Experimental results

[lab-measured] C10H7N (P-1, 36 atoms per cell, 173 K, diffraction): volume of the unit cell = 377.8 Å³, or 10.50 Å³ per atom
[lab-measured] KInTe2 (I4/mcm, Z = 4, diffraction): volume of the unit cell = 536.4 Å³, or 33.53 Å³ per atom
[lab-measured] Ag2FeSnS4 (hocartite, I-42m, 16 atoms per cell, natural, some Zn on Fe site): volume of the unit cell = 361.1 Å³, or 22.57 Å³ per atom
[lab-measured] CaFBr (PbFCl type, P4/nmm, Z = 2): volume of the unit cell = 121.4 Å³, or 20.23 Å³ per atom
[lab-measured] Rb4Au6S5 (P-62c, 30 atoms per cell, single crystal, single-crystal X-ray diffraction): volume of the unit cell = 858.8 Å³, or 28.63 Å³ per atom
[lab-measured] CsAlF4 (CsCrF4 type, P-62m, Z = 3): volume of the unit cell = 290.2 Å³, or 16.12 Å³ per atom
[lab-measured] CdPo (F-43m, 8 atoms per cell, diffraction): volume of the unit cell = 296.1 Å³, or 37.01 Å³ per atom
[lab-measured] Bi (rhombohedral, R-3m, hexagonal axes, 6 atoms per cell): volume of the unit cell = 209.7 Å³, or 34.95 Å³ per atom